DFT results

We ran r2SCAN+rVV10 on NaSbBr6 (R3) and found that its volume per atom is 32 Å³ per atom.
We ran DFT-r2SCAN on NaBiTe2 (R-3m) and found that its mass per unit volume is 6.14 g/cm^3 and its E_hull (compound itself excluded from the hull) is -58 meV/atom.
We ran PBE+D3(BJ) on SnGeSe₄ (P3̄m1) and found that its softest optical mode frequency at q = 0 (negative if unstable) is 32.31 cm^-1.
When AgReO4 (I41/amd) is calculated with a learned potential, harmonic, on a structure that the potential relaxed and DFT didn't, the MLIP-predicted lowest ω_opt(Γ) (< 0 if imaginary) is -55 cm^-1, the ω_max(Γ) (MLIP, no LO-TO splitting) is 995 cm^-1, the minimum phonon frequency over cell-doubling q-points with a machine-learned interatomic potential (negative values denote imaginary frequencies) is -24 cm^-1, the largest imaginary phonon frequency from a machine-learning potential (given as negative, 0 if none) is -55 cm^-1 and the highest phonon frequency from a machine-learned interatomic potential is 995 cm^-1. Experiment gives AgReO4 (I41/a) a highest zone-centre phonon of 943 cm⁻¹ (powder, Raman).
We ran DFT-HSE06 on zinc aluminum telluride (P2₁/m) and found that its computed minimum direct band gap is 2.13 eV.
We ran Stillinger-Weber (force field) on sphalerite (zinc(II) sulfide) (+2.4% biaxial strain in the (001) plane) and found that its volume per atom is 20 Å³ per atom. Experiment gives unstrained ZnS (F-43m) a volume of 20.51 Å³/atom (diffraction).
When CaHfF6 (P-31c) is calculated with DFT-r2SCAN, the magnetic moment is 0.0 μ_B/atom.
When Ca₇Hg₅O₆Br₁₂ (Pm) is calculated with r2SCAN+rVV10, the mass per unit volume is 5.24 g/cm^3 and the atomisation energy per atom is 3.62 eV per atom.
When Ti₃Te₄ (R3̄m) is calculated with r2SCAN+rVV10, the mass per unit volume is 6.15 g/cm^3, the E_hull (compound itself excluded from the hull) is 88 meV/atom, the atomisation energy per atom is 4.32 eV per atom and the electronic density of states at the Fermi level N(EF) is 0.56 per eV per atom.
We ran DFT-r2SCAN on cubic double perovskite Ba₂YIrO₆ and found that its spectral width of the transparent region above the lowest plasmon frequency is 1.23 eV, its width of the photon-energy range with indefinite permittivity is 0.00 eV, its C* (CIE L*C*h) is 9, its color coordinate L* is 51, its CIELAB a* is -5 and its CIE 1976 colour parameter b* is -7.
We ran r2SCAN, for the best-conducting or the mean polarisation on Mg₂PdIn₂ (P4mm) (wavelength: 633, thickness: 10) and found that its first plasmon energy Ep (best-conducting or mean polarisation) is 11.66 eV.
When NaZrReH6 (P63mc) is calculated with DFT-r2SCAN, the volume per atom is 9 Å³ per atom.
When L12 ScAl3 (Pm-3m) (at 2.5 GPa) is calculated with DFT-PBEsol, the volume per atom is 16 Å³ per atom.
We ran r2SCAN+U on BaMnFe₄O₈ (P6̄2m) and found that its largest atomic magnetic moment is 4.29 μB.
When NaMn₃O₆ (Cmmm) is calculated with DFT-r2SCAN, the volume per atom is 10 Å³ per atom.
When RuPtNi₂ (R3̄m) is calculated with DFT-PBEsol, the average DOS within approximately ±0.2 eV of the Fermi level is 1.332 states/eV per atom and the mean Fermi speed is 3.203 10⁵ m/s.
When PbFCl-type barium bromide fluoride is calculated with DFT-r2SCAN, the static dielectric constant ε0 is 9.
We ran SevenNet-l3i5 (machine-learned potential) on δ-MoN (P63mc) (+2.25% biaxial strain in the (0001) plane) and found that its energy difference ΔE with respect to the unstrained lattice is 12.68 meV/atom and its ⟨σ∥⟩ (tension positive) is 8.506 GPa.
We ran DFT-r2SCAN on RbLi₂AcF₆ (P4/mmm) and found that its formation energy from the elements is -3.7 eV per atom.
We ran r2SCAN+rVV10 on Nb₃SiTe₆ (Pc) and found that its mass per unit volume is 6.77 g/cm^3, its E_hull (compound itself excluded from the hull) is 1 meV/atom, its atomisation energy per atom is 4.58 eV per atom and its electronic density of states at the Fermi level N(EF) is 0.36 per eV per atom. When Nb3SiTe6 (orthorhombic, Pnma) is measured, the density is 6.991 g/cm³ (single crystal, calculated from X-ray cell).
When rock-salt strontium monotelluride (-0.8% biaxial strain in the (001) plane) is calculated with PET-OMat-S (machine-learned potential), the volume per atom is 38 Å³ per atom.
We ran DFT-r2SCAN on Fe2(NH3)2N3H3 (R32) and found that its volume per atom is 9 Å³ per atom.
When Sc₃In₂N₅ (C2/m) is calculated with DFT-PBE, the volume per atom is 12 Å³ per atom.
When Sr₂Cu₂PdO₄Cl₂ (I4/mmm) is calculated with r2SCAN+rVV10, the volume per atom is 17 Å³ per atom.